Crystal  Symmetry  Case  Functional  Remark  Result  observed
Na₂ErSbTe₄  P2/m  -  r²SCAN+rVV10  -  density-of-states mass of conduction electrons 0.28 mₑ; conduction-band effective DOS at 300 K 3.7e+18 per cm³; ΔE to next CB 0.77 eV; hole effective mass mh* 0.35 mₑ; mdh* 0.46 mₑ; Nv at 300 K 7.9e+18 per cm³  -
monoclinic Cu2SiS3  Cc  Ti on Si's site  the study of a defect (r²SCAN, along one configuration coordinate)  -  defect luminescence FWHM at 300 K 0.22 eV; Huang-Rhys factor of the defect 3.8  -
C₂H₈AgAsF₆N₂  Pnma  -  r²SCAN+rVV10  -  formation energy -1.04 eV atom⁻¹  -
Rb2PdCrS4  Fddd  -  r²SCAN+rVV10  -  electric field gradient Vzz at Rb -0.82 ×10²¹ V/m²; EFG asymmetry parameter η at the Rb site 0.40; magnitude of the Rb quadrupole coupling constant 2.64 MHz; highest NQR transition frequency for Rb 1.35 MHz; electric field gradient Vzz at Cr -2.91 ×10²¹ V/m²; EFG asymmetry parameter η at the Cr site 0.36  -
BaNiIrO₆  P312  -  r²SCAN+U  -  electric field gradient Vzz at Ba -18.1 ×10²¹ V/m²; EFG asymmetry parameter η at the Ba site 0.00; magnitude of the Ba quadrupole coupling constant 103 MHz; highest NQR transition frequency for Ba 51.6 MHz; electric field gradient Vzz at Ni -0.121 ×10²¹ V/m²; EFG asymmetry parameter η at the Ni site 1  -
K2SiO2(NH2)2  P21/c  holes  r²SCAN+SOC  The holes are so heavy that they may hop rather than move in bands, which the calculation assumes  Seebeck coefficient S at T = 900 K and doping concentration 1e+18 cm⁻³ 852 uV/K; Seebeck coefficient S at T = 900 K and doping concentration 1e+19 cm⁻³ 654 uV/K; Seebeck coefficient S at T = 900 K and doping concentration 1e+20 cm⁻³ 455 uV/K; Seebeck coefficient S at T = 900 K and doping concentration 1e+21 cm⁻³ 255 uV/K  -
Pd3In2Ga2  Immm  -  DFT-r2SCAN  -  450 nm reflectance 49 %; 550 nm reflectance 61 %; 633 nm reflectance 61 %; 650 nm reflectance 61 %  -
HfTaMo  I4mm  -  DFT-r2SCAN  -  density of states at the Fermi level 1.23 per eV per atom  -
ordered Hf₀.₅Zr₀.₅O₂  P-4m2  Zr 3d5/2 XPS peak  DFT-HSE06  -  EB measured from E_VBM 177.95 eV  -
Zr2MnZn3  R-3m  -  DFT-r2SCAN  -  ρλ product along the least favorable axis 32.0 ×10⁻¹⁶ Ω m²  -
ordered Ta₀.₅Nb₀.₅WMo₄  P-1  under biaxial strain of +2.4% in the (100) plane, other dimensions fixed  r²SCAN+SOC  -  electronic density of states near the Fermi level (within about 0.4 eV) 0.479 states/eV per atom  -
AgS₄  C2/m  -  r²SCAN+rVV10  -  ρλ product along the least favorable axis 607 ×10⁻¹⁶ Ω m²  -
A15 V₃Ir  Pm-3n  [001]–[110] shear strain: +0.75%  DFT-PBEsol  -  lowest optical-branch frequency at the BZ center (negative for an imaginary mode) 135.9 cm⁻¹  -
Ta₃SBr₄Cl₃  P3m1  -  r²SCAN+rVV10  -  energy above the convex hull 0.0 meV per atom; cohesion energy 4.76 eV atom⁻¹; ρ 6.35 g/cm3; formation energy with SOC -1.299 eV atom⁻¹  -
V2Rh3Cu  Cmmm  -  DFT-r2SCAN  -  electric field gradient Vzz at V -0.45 ×10²¹ V/m²; EFG asymmetry parameter η at the V site 0.70; magnitude of the V quadrupole coupling constant 0.568 MHz; highest NQR transition frequency for V 0.115 MHz; electric field gradient Vzz at Cu 1.79 ×10²¹ V/m²; EFG asymmetry parameter η at the Cu site 0.96  -
Au9AgIn2  I4/mmm  I4/mmm order with 67% unlike pairs  DFT-r2SCAN  -  electronic density of states near the Fermi level (within about 0.4 eV) 0.306 states/eV per atom; ΔE vs. P4/mmm order -4.303 meV per atom  -
K2B2Se7  C2/c  -  r²SCAN+rVV10  -  effective mass of electrons at an angle of 14° to the normal of the (100) plane 0.28 mₑ; electron effective mass along a direction 14° from [001] 1.9 mₑ; me* along b 6.3 mₑ  -
Sr₁₂Bi₁₂O₃₂(SO₄)  P1  spin polarisation off  DFT-r2SCAN  -  calculated lowest direct bandgap 0.59 eV  -
MgInGa₃  P2₁/c  -  DFT-r2SCAN  -  calculated electronic band gap 0.00 eV  -
Sc₂CoAl₄Ge₂  I4/mmm  -  DFT-r2SCAN  -  ε1 at 633 nm 7.0; imaginary part of the dielectric function at 633 nm 17  -
SrNiIrSn₂  P4/nmm  -  PET-OMat-S (machine-learned potential)  without LO-TO splitting  highest Γ-point phonon frequency 196 cm⁻¹  -
iron(II) pyroborate(10-1) surface  P-1  terminated by O over Fe, B and 2 O  r²SCAN+U  -  γ_surf 0.58 J/m^2  -
scheelite-type BaWO4  I41/a  -  HSE06+D3  -  highest zone-centre mode frequency (LO/TO splitting included) 967 cm⁻¹  -
Lu3NbO7  P-1  -  DFT-r2SCAN  -  highest polar LO phonon frequency 756 cm⁻¹  -
perfluoroammonium tetrafluoroborate  Pbcm  -  r²SCAN+rVV10  -  energy above the convex hull 0.0 meV per atom; cohesion energy 3.42 eV atom⁻¹; ρ 2.53 g/cm3  -
LaBr2  P63/mmc  -  DFT-HSE06  -  calculated energy band gap of an isolated layer 1.19 eV  -
Ba₂Sc₂O₅  Pbam  -  DFT-r2SCAN  -  mean atomic volume 15.6 Å^3/atom  -
BaAgAuF₆  C2  -  DFT-PBEsol  doubtful  conduction-band effective mass 2.14 mₑ  -
Ca₂NbWN₅  Cmc2₁  at 300 kelvin  DFT-r2SCAN  -  wavenumber below which vibrational modes carry 50% of the heat current 72 cm⁻¹; wavenumber below which vibrational modes carry 90% of the heat current 202 cm⁻¹  -
TiAuZnGa  Pmmm  -  SG4  -  formation energy -0.40 eV atom⁻¹  -
La3Ag2  P4/mmm  -  DFT-r2SCAN  -  formation energy -0.21 eV atom⁻¹  -
tantalum monoboride  P6₃/mmc  -  DFT-r2SCAN  -  mean atomic volume 11.6 Å^3/atom  TaB (Cmcm): volume 11.21 Å³/atom (diffraction)